Calculations on Cs2TlAsI6 in C2/m with r2SCAN+rVV10 yield a theoretical Eg^dir of 0.91 eV.

With r2SCAN+rVV10, we obtain for Pr5Th3S6 in R-3m (spin polarisation off) a volume per atom of 26.6 Å^3/atom.

With GGA-PBEsol, we obtain for Ag3Cu2NiSn2 in Amm2 a theoretical bandgap energy of 0.00 eV.

With r²SCAN, we obtain for hcp hafnium a product of resistivity and electron mean free path along the c direction of 12.44 10⁻¹⁶ Ω m².

With HSE06, we obtain for SrAgP in P6_3/mmc a theoretical Eg^dir of 0.90 eV.

With r²SCAN, we obtain for CsSnF3 (cesium tin fluoride) in Pnma a mass density of 4.58 g/cm3, an energy relative to the most stable decomposition products of 10 meV per atom and a cohesive energy of 4.02 eV/atom.

Experiment gives unstrained TiO2 (brookite, Pbca) a band gap of 3.0 eV. Calculations on brookite TiO2 in Pbca (-0.5% biaxial strain in the (001) plane) with GGA-PBEsol yield a theoretical minimum direct band gap of 2.340 eV.

As measured, ZrO2 (P21/c) has a bulk modulus of 159 GPa (powder, 298 K, synchrotron X-ray diffraction under hydrostatic pressure). Calculations on ZrO2 (zirconia) in P2_1/m with r2SCAN+rVV10 yield a bulk modulus B0 of 170 GPa.

Calculations on SrCuO2 in Cmcm with r2SCAN+rVV10 yield an enthalpy of formation of -1.99 eV/atom.

Experimentally, Si (phase not stated) at ambient pressure has a smallest direct gap of 3.4 eV (4 K). Calculations on hexagonal diamond silicon in P6_3/mmc (at 4 gigapascals) with HSE06 yield a theoretical minimum direct band gap of 1.838 eV.

Calculations on IrSeI in P4_2/mmc with r2SCAN+D4 yield a magnetic moment of 0.00 Bohr magnetons per atom.

Calculations on CsTl2PbCl5 in Cc (spin polarisation off) with GGA-PBE yield an enthalpy of formation of -1.30 eV/atom.

With r2SCAN+rVV10, we obtain for Ag2HgP2 in C2/m a mass density of 7.61 g/cm3, a cohesive energy of 2.79 eV/atom and a density of states at the Fermi energy of 0.043 per eV per atom.

With r²SCAN, we obtain for Zr2Nb6C7 in P4_332 a magnetic moment of 0.00 Bohr magnetons per atom.

Calculations on LaIr2P2 in I4/mmm with GGA-PBE yield a mass density of 10.66 g/cm3, an energy relative to the most stable decomposition products of 91 meV per atom, a cohesive energy of 6.12 eV/atom and a density of states at the Fermi energy of 0.55 per eV per atom.

With r2SCAN+rVV10, we obtain for CaGaF5 in C2/c an enthalpy of formation of -3.51 eV/atom.